Simulation summary

At the GFN1-xTB (tight binding) level, InGa5As6 [P3m1] shows a frequency of the lowest Γ-point optical mode (negative values denote imaginary frequencies) of 23.36 cm-1.

At the r2SCAN level, PdTi5S10 [P-1] shows an elastic modulus c45 of -1.5 GPa, an elastic modulus c46 of -2.0 GPa and an elastic modulus c56 of 18.1 GPa.

At the r2SCAN level, BaNdCo2O5 [Pmmm] shows a formation energy per atom of -2.30 eV/atom.

At the r2SCAN level, Mg2IrAg2 [I4/mmm] shows an interband ε_2 at 0.5 eV of 40, an interband ε_2 at 0.75 eV of 23, an interband ε_2 at 1 eV of 27, an interband ε_2 at 1.25 eV of 26, an interband ε_2 at 1.5 eV of 27 and an interband ε_2 at 2 eV of 12.

According to isotropic Eliashberg theory in r²SCAN, CoPdAs [P-62m] has a r2SCAN-based critical temperature within the isotropic Migdal–Eliashberg formalism of 0.0 K.

At the r2SCAN level, TaMo6 [R-3] shows an interband ε_2 at 3 eV of 23 and an interband ε_2 at 5 eV of 19.

At the MACE-MPA-0 (machine-learned potential) level, TaPt2 [Cmcm] (+0.75% uniaxial strain parallel to [100]) shows an average volume per atom of 16.4 Å3/atom. Measurements on unstrained TaPt2 (Cmcm) find a volume of 15.90 Å³/atom (diffraction).

According to r2SCAN, Sr2Mg3Ga [R-3m] has a reflectivity for light of wavelength 450 nm of 53 %, a reflectivity for light of wavelength 550 nm of 69 %, a reflectivity for light of wavelength 633 nm of 72 % and a reflectivity for light of wavelength 650 nm of 71 %.

According to r2SCAN, a self-trapped hole in BaZnF4 [Cmc21] has a trapping energy E_trap of 1.40 eV, a level position above the VBM of 3.17 eV, a lattice distortion energy of 1.77 eV and a migration barrier of 0.38 eV.

According to r²SCAN with HSE06 band edges, Nb5Si3 on top of In2AsP(001) (remark: this method failed its lab check) has an n-type barrier height of -0.11 eV and a p-type barrier height of 0.86 eV.

At the r2SCAN level, InGaSiF6 [P3m1] shows an energy above the hull (EAH) of 71 meV/atom, an E_coh per atom of 4.36 eV/atom and a density ρ of 3.92 g/cm3.

According to r²SCAN+rVV10, Ba4TeS3 [Cmmm] (at 300 K) has a median mean free path (MFP) of heat-conducting phonons of 55 nm, a κ-weighted median phonon speed of 1.8 km s⁻¹ and a median lifetime of the phonons responsible for heat conduction of 25 ps.